Simulation summary

## PNO [I212121], -3% biaxial strain in the (010) plane
HSE06+BSE results
binding energy of the first direct exciton: 0.966 eV
optical gap (lowest bright exciton): 6.156 eV
refractive index at λ = 589 nm from the Bethe–Salpeter equation: 1.894

## zircon-type LuPO4, at 8 GPa
HSE06+BSE results
remark: doubtful
binding energy of the first direct exciton: 2.431 eV
optical gap (lowest bright exciton): 6.013 eV
refractive index at λ = 589 nm from the Bethe–Salpeter equation: 1.873
expt.: LuPO4 (I41/amd) at ambient pressure: refractive index = 1.675 (at 589 nm, in the basal plane)

## cubic NaNbO3, at 4 GPa
HSE06+BSE results
binding energy of the first direct exciton: 0.301 eV
optical gap (lowest bright exciton): 3.568 eV
refractive index at λ = 589 nm from the Bethe–Salpeter equation: 2.475

## urea (CH4N2O) [P-421m]
HSE06+BSE results
binding energy of the first direct exciton: 2.402 eV
optical gap (lowest bright exciton): 5.435 eV
refractive index at λ = 589 nm from the Bethe–Salpeter equation: 1.657
expt.: refractive index = 1.603 (at 589 nm, along c, mineralogical optical data)

## rhombohedral PbMg2As2O8 [R-3]
HSE06+BSE results
binding energy of the first direct exciton: 0.853 eV
optical gap (lowest bright exciton): 4.664 eV
refractive index at λ = 589 nm from the Bethe–Salpeter equation: 2.055

## RbScC2S2O4 [P-1]
HSE06+BSE results
binding energy of the first direct exciton: 1.374 eV
optical gap (lowest bright exciton): 2.845 eV

## trigonal ScAlN2 [P3m1]
G0W0+BSE results
binding energy of the first direct exciton: 0.325 eV
refractive index at λ = 589 nm from the Bethe–Salpeter equation: 2.523

## triclinic CH3F2NOS [P-1], at 0.5 GPa
HSE06+BSE results
binding energy of the first direct exciton: 2.900 eV
optical gap (lowest bright exciton): 4.671 eV
refractive index at λ = 589 nm from the Bethe–Salpeter equation: 1.576

## M'-YTaO4
HSE06+BSE results
binding energy of the first direct exciton: 1.130 eV
optical gap (lowest bright exciton): 5.500 eV
refractive index at λ = 589 nm from the Bethe–Salpeter equation: 2.183

## monoclinic Na5HF4 [C2/m], (010) plane strained biaxially by -0.5%
HSE06+BSE results
binding energy of the first direct exciton: 1.929 eV
optical gap (lowest bright exciton): 4.767 eV
refractive index at λ = 589 nm from the Bethe–Salpeter equation: 1.523

## rhombohedral CaSiF6 [R-3], under uniaxial strain of +1% in the [0001] direction
HSE06+BSE results
binding energy of the first direct exciton: 2.204 eV
R(589 nm): 2.919 %
real refractive index (589 nm): 1.412
real refractive index (193 nm): 1.578
extinction coefficient k at 193 nm: 0.000

## monoclinic C6H14O5 [C2], at 3 GPa
HSE06+BSE results
binding energy of the first direct exciton: 1.696 eV
optical gap (lowest bright exciton): 6.369 eV
refractive index at λ = 589 nm from the Bethe–Salpeter equation: 1.655